Laboratory data

## UO2 (Fm-3m, 12 atoms per cell)
Experimental results
conventional cell volume: 163.5 Å³

## Sr2B5H3O11 (P1, Z = 2, 296 K, diffraction)
Experimental results
conventional cell volume: 418.9 Å³

## RbCl (fcc, Fm-3m, Z = 4, 0 K, extrapolated from room temperature to static limit, zero-point motion removed)
Experimental results
conventional cell volume: 275.9 Å³

## SnS2 (P-3m1, 3 atoms per cell, single crystal, vapor transport, 5% excess sulfur, X-ray diffraction)
Experimental results
conventional cell volume: 68.17 Å³

## Mg(AlH4)2 (P-3m1, 11 atoms per cell, 8 K, X-ray and neutron powder diffraction)
Experimental results
conventional cell volume: 137.3 Å³

## Tl6SI4 (P4/mnc, Z = 2, 293 K, diffraction)
Experimental results
conventional cell volume: 807.3 Å³

## H7C5SN2ClO3 (P21/c, 76 atoms per cell, 293 K, diffraction)
Experimental results
conventional cell volume: 845.1 Å³

## Nb3Al (A15, Pm-3n, Z = 2)
Experimental results
conventional cell volume: 139.8 Å³

## Na5Co2S5 (I4mm, 24 atoms per cell, diffraction)
Experimental results
conventional cell volume: 520.9 Å³

## RbMnAs (P4/nmm, Z = 2, diffraction)
Experimental results
conventional cell volume: 156.1 Å³

## BaNd2BeO5 (P21/c, Z = 4, diffraction)
Experimental results
conventional cell volume: 482.1 Å³

## Na (bcc, Im-3m, 2 atoms per cell, 298 K)
Experimental results
conventional cell volume: 78.4 Å³

## InCuS2 (P-4m2, Z = 1, single crystal, single-crystal X-ray diffraction)
Experimental results
conventional cell volume: 85.02 Å³

## Al2Ca (cF24, Fd-3m, 24 atoms per cell)
Experimental results
conventional cell volume: 523.6 Å³

## KTb2CuS4 (Cmcm, Z = 4, 153 K, X-ray diffraction)
Experimental results
conventional cell volume: 730.3 Å³

## Pr2O2Se (hexagonal, P-3m1, 5 atoms per cell)
Experimental results
conventional cell volume: 98.04 Å³

## CuFeS2 (chalcopyrite, I-42d, Z = 4)
Experimental results
conventional cell volume: 290.9 Å³

## Sr2TiO3F2 (P4/nmm, 16 atoms per cell, 295 K, powder XRD)
Experimental results
conventional cell volume: 225.3 Å³

## HgTe (zincblende (B3), F-43m, 8 atoms per cell)
Experimental results
conventional cell volume: 263.4 Å³

## H7C5Cl3O (P21/c, Z = 4, 190 K, diffraction)
Experimental results
conventional cell volume: 833.9 Å³

## Rb3TaO8 (I-42m, Z = 2, diffraction)
Experimental results
conventional cell volume: 402.2 Å³

## Sc (Fm-3m, 4 atoms per cell, diffraction)
Experimental results
conventional cell volume: 93.64 Å³

## MnV2O4 (cubic spinel, Fd-3m, Z = 8, 298 K)
Experimental results
conventional cell volume: 618.5 Å³

## Al3Ta (DO22, I4/mmm, Z = 2)
Experimental results
conventional cell volume: 126.2 Å³